DFT results

crystal & symmetry & system & method & remark & result & experiment \\
\hline
monoclinic rubidium potassium mercury oxide Rb4K2Hg2O & C2/m & - & DFT (r2SCAN) & - & magnetic moment per atom 0.05 μB/atom & - \\
trigonal Al2O6Te & P-31m & (11-20) in-plane biaxial strain of +1.5% & DFT (LDA) & - & hole effective mass (harmonic mean over directions) 0.887 m_0 & - \\
CoNi12Rh3 & P4/mmm & - & DFT (r2SCAN) & - & density of states at the Fermi level 1.04 per eV per atom & - \\
rhombohedral Ru-Pd-Pt compound RuPd2Pt2 & R-3m & - & DFT (r2SCAN) & - & 4d orbital population per Ru atom (occupied states) 7.1; centre of gravity of the occupied Ru 4d states with respect to the Fermi energy -3.10 eV; 4d orbital population per Pd atom (occupied states) 9.3; centre of gravity of the occupied Pd 4d states with respect to the Fermi energy -2.59 eV; 5d orbital population per Pt atom (occupied states) 8.8; centre of gravity of the occupied Pt 5d states with respect to the Fermi energy -3.85 eV & - \\
monoclinic copper niobium oxide CuNbO3 & P21/c & - & hybrid DFT (HSE06) & - & high-frequency dielectric constant 6.61; refractive index (RI) 2.57; birefringence magnitude 0.163; normal-incidence reflectance below the band gap 0.194; electronic polarizability α_e 8.60 Å³ per formula unit & - \\
monoclinic cesium protactinium plutonium telluride Cs3PaPu2Te6 & C2/m & - & r2SCAN+rVV10 & - & nearest-neighbour bond length d(Pa–Te) 3.12 Å; nearest-neighbour bond length d(Pu–Te) 3.20 Å; nearest-neighbour bond length d(Cs–Te) 3.78 Å & - \\
hexagonal lithium strontium copper antimonide LiSr2CuSb2 & P-6m2 & - & PET-MAD-S 1.6 (machine-learned potential) & - & G_H 31.20 GPa; aggregate Young's modulus Y (VRH) 74.56 GPa; second-order elastic constant C11 95.38 GPa; second-order elastic constant C12 20.56 GPa; second-order elastic constant C13 21.68 GPa; second-order elastic constant C33 57.38 GPa & - \\
V2ZnAl & P4/mmm & - & DFT (r2SCAN) & The state that began with all its spins parallel has lost its moments, and lies 133 meV per spin above this order in r2SCAN, which is far less than parallel spins do in the model. So its spins don't follow the model, and none of these values can be relied on & AFM–PM transition temperature T_N 1660 K; mean-field ordering temperature 2140 K; paramagnetic Curie temperature θ_p -1940 K; bandwidth of the spin-wave dispersion 740 meV; speed of the fastest magnons 220 km s⁻¹; smallest spin wave velocity 180 km s⁻¹ & - \\
tetragonal BrNdO3Te & P4/nmm & - & r2SCAN+rVV10 & - & average volume per atom 16.6 Å3/atom & volume = 18.55 Å³/atom (293 K, diffraction) \\
monoclinic indium zirconium telluride In2Zr3Te6 & C2/m & - & r2SCAN+rVV10 & - & plasma frequency 2.61 eV; √⟨v_F²⟩ 4.21 ×10⁵ m/s; product of resistivity and mean free path 30.9 ×10⁻¹⁶ Ω m²; lowest plasma frequency ω_p 1.05 eV; Drude plasma energy (maximum over directions) 3.11 eV; resistivity × MFP along the best axis 21.7 ×10⁻¹⁶ Ω m² & - \\
tetragonal copper hafnium telluride Cu4HfTe4 & I-42m & - & hybrid DFT (HSE06) & - & calculated band gap 2.08 eV & - \\
Zr5Cu3 & P4/mmm & - & DFT (r2SCAN) & - & elastic tensor component C11 180 GPa; elastic tensor component C12 68.4 GPa; elastic tensor component C13 97.9 GPa; elastic tensor component C33 151 GPa; elastic tensor component C44 58.8 GPa; elastic tensor component C66 34.8 GPa & - \\
m-O2Zr & - & nearest-neighbor F_i–Si_Zr pair & PBE0 & the host may rearrange around Si_Zr–F_i(0); Si_Zr–F_i can rearrange into a lower defect & (0/−) level relative to the valence band maximum 1.60 eV & - \\
Ga6GeTe10 & C2 & - & r2SCAN+rVV10 & - & energy above the convex hull 6 meV atom⁻¹; crystal binding energy relative to isolated atoms 3.12 eV/atom; mass density 5.54 g/cm³; E_form (SOC) -0.332 eV/atom & - \\
triclinic manganese vanadium sulfide Mn2VS4 & P-1 & - & DFT (r2SCAN) & - & mean onsite force constant of the manganese atoms 131 N/m; mean onsite force constant of the vanadium atoms 127 N/m; mean onsite force constant of the sulfur atoms 129 N/m & - \\
KLiGa2H8 & R-3 & - & DFT (r2SCAN) & - & nearest-neighbour bond length d(Ga–H) 1.58 Å; nearest-neighbour bond length d(Li–H) 2.02 Å; nearest-neighbour bond length d(K–H) 2.85 Å & - \\
Sr2V2O7 & P-1 & - & DFT (r2SCAN) & - & m_h* (38° from b) 2.5 m_0; m* of holes at 28° from the a-axis 6.0 m_0; hole effective mass m_h* at 40° from the (100) normal 15 m_0 & - \\
monoclinic gold indium telluride AuInTe4 & C2/m & (001) in-plane biaxial strain of +3% & PET-OMat-S (machine-learned potential) & doubtful: the cell's symmetry or starting geometry may have kept it from a lower structure; without LO-TO splitting & highest-frequency Γ mode without LO–TO splitting 126 cm-1 & - \\
Pd6InSb & P4/mmm & - & DFT (r2SCAN) & - & nearest-neighbour spacing d(Pd–Pd) 2.82 Å; nearest-neighbour bond length d(Pd–Sb) 2.82 Å; nearest-neighbour bond length d(Pd–In) 2.83 Å & - \\
monoclinic Ag-Au-In compound Ag8AuIn2 & C2/m & - & DFT (r2SCAN) & - & maximum ρλ over the transport axes 12.3 ×10⁻¹⁶ Ω m² & - \\
orthorhombic Sr-Cu-Ga compound Sr2Cu2Ga & Immm & - & DFT (r2SCAN) & - & Sr-site V_zz -2.16 ×10²¹ V/m²; asymmetry parameter of the electric field gradient at Sr 0.74; Sr quadrupolar coupling magnitude 15.9 MHz; Sr NQR frequency ν_NQR (highest line) 2.53 MHz; Cu-site V_zz 5.60 ×10²¹ V/m²; asymmetry parameter of the electric field gradient at Cu 0.12 & - \\
orthorhombic potassium nickel protactinium sulfide KNiPaS3 & Cmcm & - & DFT (r2SCAN) & - & average volume per atom 22.9 Å3/atom & - \\
triclinic C8H10N2OS & P-1 & - & r2SCAN+rVV10 & - & elastic tensor component C24 -2.0 GPa; elastic tensor component C25 3.6 GPa; elastic tensor component C26 0.0 GPa; elastic tensor component C34 -4.4 GPa; elastic tensor component C35 6.9 GPa; elastic tensor component C36 -3.8 GPa & - \\
ZrZn & Pnma & - & DFT (r2SCAN) & - & ħω_p (intraband, unscreened) 2.63 eV; smallest eigenvalue of the unscreened plasma frequency tensor 2.46 eV; lowest volume plasmon energy E_p 14.99 eV; solar absorptance at zero transmittance 44 %; luminous transmittance of a 10 nm thick film 23 %; bandwidth of hyperbolic dispersion 0.00 eV & - \\